Within r2SCAN, NbVPd2 (P4/mmm) is found to have a NN Nb–V separation of 2.75 angstrom and a minimum Pd–Pd interatomic distance of 2.75 angstrom.

monoclinic AgCl$_{6}$CsHg$_{2}$ (C2/c) was studied in r2SCAN+rVV10, where its theoretical band gap equals 2.53 eV.

Within HSE06, Sn4SSe2Te (R3m) (on the lattice of Ge4SSe2Te) is found to have a theoretical band gap of 0.00 eV.

rhombohedral PtS$_{7}$Sn$_{3}$Te (R3m) was studied in r2SCAN, where its heat of formation equals -0.42 eV/atom.

tetragonal MnO$_{4}$Te (I4$_{1}$md) was studied in r2SCAN+U, where its calculated density equals 5.81 g/cm3, its E$_{compound}$ − E$_{competing}$ phases equals 69 meV/atom and its electronic density of states at the Fermi level N(E$_{F}$) equals 0.21 per eV per atom.

monoclinic O$_{9}$Sr$_{2}$V$_{3}$ (P2$_{1}$/c) was studied in r2SCAN+U, where its electron band mass equals 3.30 m_0.

monoclinic Pd$_{2}$Zn (P2/m) was studied in r2SCAN, where its optical absorption per unit volume of a small spherical particle in water between 400 and 700 nm equals 20 μm²/μm³ and its optical absorption per unit volume of a small spherical particle in water between 700 and 1350 nm equals 4.7 μm²/μm³.

Within HSE06, a nitrogen-on-oxygen substitution in rutile O$_{2}$Sn (P4$_{2}$/mnm) is found to have a (0/-1) defect level above the top of the valence band of 2.48 eV and a (0/-1) defect level below the bottom of the conduction band of 0.36 eV.

monoclinic IrNd$_{3}$O$_{7}$ (P2$_{1}$/c) was studied in r2SCAN, where its m$_{h}$* (∥ b) equals 3.5 m_0, its hole band mass in a direction inclined at 6° to [001] equals 4.8 m_0 and its m* of holes at 6° from the normal to (100) equals 14 m_0.

zinc blende CdSe (F$\bar{4}$3m) ((110) in-plane biaxial strain of -2%) was studied in PBEsol, where its E(ε) − E(0) equals 5.337 meV/atom and its average in-plane stress (tensile positive) equals -1.508 GPa.

C2Cl4S2 (P21/c) was studied in GW (G0W0@HSE06), where its theoretical band gap equals 5.92 eV.

Within HSE06, tetragonal (NH$_{4}$)$_{2}$MnCl$_{4}$·2H$_{2}$O (I$\bar{4}$2m) is found to have a theoretical band gap of 5.21 eV.

Within r2SCAN, orthorhombic Fe$_{3}$S$_{8}$Ta$_{2}$ (Pbam) is found to have a Fermi-level DOS including spin-orbit effects of 0.15 per eV per atom and a spin-orbit-corrected cohesive energy E$_{coh}$ of 4.82 eV/atom.

Within r2SCAN, CaBe2Ge2-type Ir$_{2}$Si$_{2}$Y (uniaxial strain ∥ [001]: +1.2%) is found to have a density of states N(E) averaged over approximately E$_{F}$ ± 0.2 eV of 0.480 states/eV per atom, an E(ε) − E(0) of 1.237 meV/atom and a stress along the uniaxial loading direction (positive for tension) of 2.137 GPa.

Within r2SCAN, Hf2Sn4Nb2O13 (P21) is found to have a calculated density of 6.47 g/cm3, an E$_{compound}$ − E$_{competing}$ phases of 51 meV/atom and a cohesion energy of 6.14 eV/atom.

Within r2SCAN, hexagonal AlC$_{2}$PV$_{4}$ (P$\bar{6}$m2) is found to have a V 3d PDOS at E$_{F}$ (states/eV/V atom) of 0.77, an Al 3p PDOS at E$_{F}$ (states/eV/Al atom) of 0.079, a C 2p PDOS at E$_{F}$ (states/eV/C atom) of 0.025 and a P 3p PDOS at E$_{F}$ (states/eV/P atom) of 0.041.

Within SCAN+rVV10, hexagonal Bi$_{2}$PTi$_{6}$ (P$\bar{6}$2m) is found to have a heat of formation of -0.62 eV/atom.

Within HSE06, the (100) surface of monoclinic F$_{11}$MnNaZr$_{2}$ (C2/m) (terminated by a half-occupied layer of F over F, from the bulk band edges) is found to have a surface ionization potential (IP) of 8.60 eV.

Within r2SCAN+rVV10, orthorhombic Cl$_{4}$In$_{2}$Pb (Pbam) is found to have an energy separation between the two highest valence bands of 0.20 eV.

rhombohedral F$_{4}$H$_{7}$N (R3c) was studied in r2SCAN + SOC, where its VB spin splitting equals 4 meV and its conduction band spin-splitting energy equals 0.00 meV.

orthorhombic Pb$_{3}$S$_{2}$Se$_{2}$Sn (Cmmm) (P = 2 GPa) was studied in r2SCAN, where its lowest optical phonon frequency at Γ (imaginary shown as negative) equals -83.17 cm⁻¹.

Within r2SCAN+rVV10, Sn3AsTeS (P21/m) is found to have a shear modulus of 12.6 GPa, a Young modulus of 33.4 GPa, a negative ratio of transverse to axial strain of 0.32, a calculated density of 5.34 g/cm3, a bulk modulus under hydrostatic loading of 29.0 GPa and a universal anisotropy factor A$_{U}$ of 2.9.

Within a hybrid's calculation of manganese's light (HSE06 ΔSCF on r2SCAN+U's structure, scaled to measurement), orthorhombic Ca$_{2}$O$_{4}$Sn (Pbam) is found to have a photon energy of Mn(II) emission of 1.766 eV.

Within HSE06 + SOC, holes in the valence band of monoclinic BeLiN (P2$_{1}$/c) is found to have a thermoelectric power at 600 K and a carrier density of 1e+18 cm⁻³ of 734 μV K⁻¹, a thermoelectric power at 600 K and a carrier density of 1e+19 cm⁻³ of 536 μV K⁻¹, a thermoelectric power at 600 K and a carrier density of 1e+20 cm⁻³ of 338 μV K⁻¹ and a thermoelectric power at 600 K and a carrier density of 1e+21 cm⁻³ of 151 μV K⁻¹.

Within r2SCAN+rVV10, amorphous Si–N–H (69 at.% Si, 11 at.% N and 20 at.% H, 2.355 g/cc) (remark: a learned potential made the glass; this method failed its lab check; its conductivities tend to be low) is found to have an Allen–Feldman thermal conductivity κ$_{AF}$ at room temperature of 0.675 W/(m·K) and a thermal diffusivity κ/(ρc) at room temperature of 0.367 mm²/s.

Within r2SCAN, Ra2ThTiO6 (Fm-3m) is found to have an average volume of radium atoms by Bader partitioning of 25.7 Å^3, an average volume of thorium atoms by Bader partitioning of 17.0 Å^3, an average volume of titanium atoms by Bader partitioning of 7.0 Å^3 and an average volume of oxygen atoms by Bader partitioning of 14.0 Å^3.

Within GFN1-xTB (tight binding), trigonal ordered Si$_{0.5}$Ge$_{0.5}$ (P3m1) (remark: without LO-TO splitting) is found to have a top zone-centre optical mode of 333 cm⁻¹. In the lab, Si0.5Ge0.5 (diamond-type random alloy, Fd-3m) shows a highest zone-centre phonon of 490 cm⁻¹ (film, 300 K, Raman scattering).

A small hole polaron in 9R perovskite BaO$_{3}$Si was studied in r2SCAN, where its self-trapping energy equals 0.56 eV, its trap level above the valence band edge equals 1.99 eV and its lattice distortion energy equals 1.43 eV.

A nitrogen-on-oxygen substitution in hexagonal Ba$_{3}$O$_{9}$Te$_{2}$ (P6$_{3}$/mmc) (lattice site 6h, frac. coords 0.86 0.71 0.25, in the growth limit where the defect forms most readily) was studied in r2SCAN with HSE06 band edges, where its formation energy E$_{f}$ of the defect with charge +1 for a Fermi level at the top of the valence band equals 3.49 eV, its formation energy E$_{f}$ of the defect with charge 0 for a Fermi level at the top of the valence band equals 4.27 eV and its formation energy E$_{f}$ of the defect with charge -1 for a Fermi level at the top of the valence band equals 6.57 eV.

tetragonal CuNiPd$_{6}$ (P4/mmm) was studied in r2SCAN, where its optical absorption per unit volume of a small spherical particle in water between 400 and 700 nm equals 16 μm²/μm³ and its optical absorption per unit volume of a small spherical particle in water between 700 and 1350 nm equals 3.1 μm²/μm³.

trigonal NbO$_{9}$Sr$_{3}$Ti$_{2}$ (P$\bar{3}$m1) was studied in r2SCAN+U, where its Sr 4d PDOS at E$_{F}$ (states/eV/Sr atom) equals 0.029, its Ti 3d PDOS at E$_{F}$ (states/eV/Ti atom) equals 0.97, its Nb 4d PDOS at E$_{F}$ (states/eV/Nb atom) equals 0.89 and its O 2p PDOS at E$_{F}$ (states/eV/O atom) equals 0.024.

tetragonal molybdenum disilicide (001) on top of cubic aluminum phosphide (110) was studied in r2SCAN+rVV10 with HSE06 band edges (remark: this method failed a lab check: a barrier's change between two metals on one substrate), where its n-type SBH equals 0.866 eV and its p-type SBH equals 1.40 eV.